Calculated properties

The (021) surface of Ba2VN3 (space group Cmce) (ending in Ba over N, Ba, N, V, N and BaN2, from the bulk band edges) was studied in r2SCAN, where its surface ionization potential (IP) equals 2.22 eV. Sr$_3$Co$_2$O$_6$ (space group C2/c) was studied in r2SCAN+U, where its ρ equals 5.69 g/cm^3. Within PBEsol, ZrNi$_2$Si$_2$ (space group I4/mmm) is found to have a cell volume per atom of 13.4 A^3/atom. In the lab, it shows a volume of 13.61 Å³/atom (diffraction). Within r2SCAN, SrPd$_5$Si$_3$ (space group Cmcm) is found to have a computed band gap of 0.00 eV. FePt$_4$Ag (space group P4/mmm) was studied in r2SCAN, where its resistivity × MFP, worst axis equals 22.9 ×10⁻¹⁶ Ω m² and its degree of transport spin polarisation equals 8 %. Fe$_5$Pd$_7$ (space group C2/m) was studied in r2SCAN (remark: metallic, and in good metals electrons carry most of the heat), where its ratio of bulk to shear moduli (K/G) equals 3.19, its longitudinal acoustic velocity equals 4.96 km/s, its transverse speed of sound equals 2.33 km/s, its Debye-averaged speed of sound equals 2.63 km/s, its T$_{Debye}$ equals 324 K and its minimum lattice thermal conductivity equals 0.92 W/m·K. Within PBEsol, a (010) slab of MgZn$_2$S$_3$ (space group Imm2) (17.4 Å slab) is found to have a surface electron affinity (EA) of 3.88 eV. V$_8$Mn (space group I4/mmm) was studied in r2SCAN, where its J$_s$ equals 0.11 T and its P(E$_F$) equals -3 %. Within r2SCAN, the (010) surface of Bi2FeSbO8 (space group Cmmm) (ending in 2 O over Bi2FeSbO4) is found to have an on-site magnetic moment μ of the outermost Fe atoms of 3.01 μB. CaGd$_2$ThAs$_4$ (space group P2/c) was studied in r2SCAN+rVV10 (remark: the magnetic order is undecided), where its magnetization M equals 0.00 μB per atom. Ba8PdAu2In (space group P2/m) was studied in r2SCAN, where its enthalpy of formation equals -0.44 eV atom⁻¹. Within WC, CoNi$_7$Si$_2$Ge$_2$ (space group Pm) (under an applied pressure of 5 GPa) is found to have a mean density of states in a window of roughly ±0.4 eV centred on E$_F$ of 0.454 states/eV per atom. Ga2SiTe (space group I-42d) was studied in r2SCAN, where its shear modulus equals 36 GPa and its tensile modulus equals 89 GPa. Within r2SCAN with HSE06 band edges, interstitial Sc in KScO$_2$ (space group R$\bar{3}$m) (remark: further charges may be stable) is found to have a no-phonon line energy for hole trapping by the defect in charge state +1 of 3.60 eV, a structural relaxation energy after a defect of charge +1 captures a hole of 0.91 eV, an average phonon energy for hole capture in charge state +1 of 52 meV, a classical energy barrier for hole capture by multiphonon emission at charge +1 of 2.01 eV, a PL band maximum ħω_max for radiative capture of a VBM hole in charge state +1 of 2.70 eV and an emission FWHM at 300 K for hole capture in charge state +1 of 0.58 eV. MgMnSi (space group P4/nmm) (-1.2% uniaxial strain along [001]) was studied in r2SCAN (remark: doubtful), where its cell volume per atom equals 15.7 A^3/atom. C9H6EuN3O7 (space group P-1) was studied in r2SCAN+rVV10, where its K$_0$ equals 27 GPa. HfCu$_4$Be (space group R3m) was studied in r2SCAN, where its imaginary part of the interband dielectric function at 0.5 eV equals 1.3, its imaginary part of the interband dielectric function at 0.75 eV equals 16, its imaginary part of the interband dielectric function at 1 eV equals 48, its imaginary part of the interband dielectric function at 1.25 eV equals 73, its imaginary part of the interband dielectric function at 1.5 eV equals 60 and its imaginary part of the interband dielectric function at 2 eV equals 28. the monolayer InSe/Cr(110) interface was studied in r2SCAN+rVV10 with HSE06 band edges (remark: the sheet didn't stay whole; this method failed a lab check: a barrier's change between two contacts, against spectra), where its n-type barrier height equals 0.807 eV and its p-type barrier height equals 1.60 eV. Within r2SCAN, YRh$_3$Ga$_2$ (space group P6/mmm) is found to have an Y 4d partial density of states at the Fermi level per eV per Y atom of 0.46, a Rh 4d partial density of states at the Fermi level per eV per Rh atom of 0.51, a Ga 4s partial density of states at the Fermi level per eV per Ga atom of 0.035 and a Ga 4p partial density of states at the Fermi level per eV per Ga atom of 0.33. Within r2SCAN + SOC, mobile electrons in Hg$_3$BeSe$_4$ (space group I$\bar{4}$2m) (remark: The undoped crystal's own electrons and holes change the coefficient by 10 μV/K or more up to 10¹⁸ per cm³ at 600 K and up to 10¹⁸ at 900 K, and the second set's often at heavier doping and lower temperature too. Those values hang on the gap, and on giving electrons and holes the same relaxation time. r2SCAN usually makes a gap too narrow. HSE06 gives these bands a gap of 0.71 eV) is found to have a maximum power factor divided by relaxation time at 300 K of 0.73 ×10¹⁰ W/(m K² s), a maximum power factor divided by relaxation time at 600 K of 2.2 ×10¹⁰ W/(m K² s) and a maximum power factor divided by relaxation time at 900 K of 4.2 ×10¹⁰ W/(m K² s). Within r2SCAN, Fe$_6$AlSi (space group P4/mmm) is found to have a Bader volume averaged over Fe sites of 12.3 Å^3, a Bader volume averaged over Al sites of 7.0 Å^3 and a Bader volume averaged over Si sites of 13.2 Å^3. Within PET-OMat-S (machine-learned potential), In$_2$P$_3$N$_5$ (space group I$\bar{4}$m2) (under an applied pressure of 2 GPa) is found to have a minimum optical phonon frequency ω$_{min}$ at the Γ point (imaginary modes negative) of -446.1 1/cm. Within r2SCAN, Ga$_2$MoO$_6$ (space group P4$_2$/mnm) is found to have a ratio of bulk to shear moduli (K/G) of 2.12, a longitudinal acoustic velocity of 7.78 km/s, a transverse speed of sound of 4.18 km/s, a Debye-averaged speed of sound of 4.67 km/s, a T$_{Debye}$ of 639 K and a minimum lattice thermal conductivity of 1.9 W/m·K. NiZnSi6N6 (space group Fm-3m) was studied in PBEsol, where its cell volume per atom equals 28.4 A^3/atom.